Computed values

Q: What does r2SCAN+rVV10 give for RbAuUTe3 in Cmcm?
A: The energy above the ground-state hull is 0.0 meV atom⁻¹, the E_coh is 3.96 eV atom⁻¹, the crystallographic density Dx is 7.50 g/cc and the SOC-corrected formation energy is -0.933 eV atom⁻¹.

Q: What does HSE06 give for SnSb in Pmma ((1+1) SL)?
A: The cell volume per atom is 28 Å^3/atom.
In experiments on SnSb (Fm-3m), the volume is 28.79 Å³/atom (diffraction).

Q: What does r2SCAN+rVV10 give for RbKSnCl4 in I4mm?
A: The rubidium electric field gradient (Vzz) is -2.31 ×10²¹ V/m², the rubidium electric field gradient (EFG) asymmetry parameter is 0.00, the Rb quadrupolar coupling constant CQ (absolute value) is 7.47 MHz, the maximum rubidium nuclear quadrupole resonance (NQR) frequency is 3.73 MHz, the potassium electric field gradient (Vzz) is -1.38 ×10²¹ V/m² and the potassium electric field gradient (EFG) asymmetry parameter is 0.00.

Q: What does a dielectric-dependent hybrid with spin–orbit coupling give for the interface of β-AlGaO3 with β-(AlxIn1−x)2O3 (x = 0.75) grown on β-Al1.5In0.5O3(010) (remark: this method failed a lab check: barrier for holes)?
A: The valence band discontinuity ΔEv (positive if higher in the first layer) is 0.255 eV.

Task: estimate the r2SCAN with spin–orbit coupling result for Cr2Co3Ir3 in Amm2.
Answer: spin magnetisation 0.15 T

Task: estimate the r²SCAN result for VRuIrGa in F-43m.
Answer: Drude plasma energy ħΩ_p 2.38 eV, root mean square (RMS) electron velocity on the Fermi surface 2.09 ×10⁵ m/s, λ × ρ0 18.5 ×10⁻¹⁶ Ω m² and charge-current spin polarization Pj 93 %

Task: estimate the HSE06 result for Li4Mn(O2)3 in R3c.
Answer: magnetic moment per atom 0.0 μB per atom

Q: What does r²SCAN give for ekanite (Ca2ThSi8O20) (evaluated at temperature T = 300 K)?
A: The force from third-order IFCs as % of that from second-order IFCs at classical thermal displacements is 13.

Task: estimate the PBEsol result for MgRh2Ga in Fm-3m.
Answer: elastic stiffness c44 101.5 GPa, Poisson's ratio (Hill) 0.278, polycrystalline longitudinal sound velocity 5.749 km s⁻¹, S-wave velocity of the polycrystalline material 3.188 km s⁻¹ and θD^el 441.1 K

Q: What does r2SCAN+rVV10 give for Cs2OsCl6 in Fm-3m?
A: The on-site magnetic moment m_Os is 1.21 μB and the on-site magnetic moment m_Cl is 0.05 μB.

Task: estimate the r2SCAN with HSE06 band edges result for Au_Ba in Ba4AgAuO6 in Cmcm (8g site at (0.15, 0.93, 0.25), under growth conditions most favorable to the defect) (remark: further charges may be stable).
Answer: E_form at the VBM (q = +1) 2.34 eV, E_form at the VBM (q = 0) 2.66 eV, E_form at the VBM (q = -1) 3.46 eV, E_form at the VBM (q = -2) 5.97 eV and E_form at the VBM (q = -3) 8.44 eV

Task: estimate the r²SCAN result for Mn2Fe3Al4 in P-3m1.
Answer: crystallographic density Dx 5.44 g/cc, energy relative to competing phases 49 meV atom⁻¹, E_coh 4.10 eV atom⁻¹ and total density of states (TDOS) at EF 0.50 per eV per atom